| Element | Electron affinity (eV) |
|---|---|
| iodine | 3.06 |
| chlorine | 3.61 |
| platinum | 2.13 |
| thorium | 0.61 |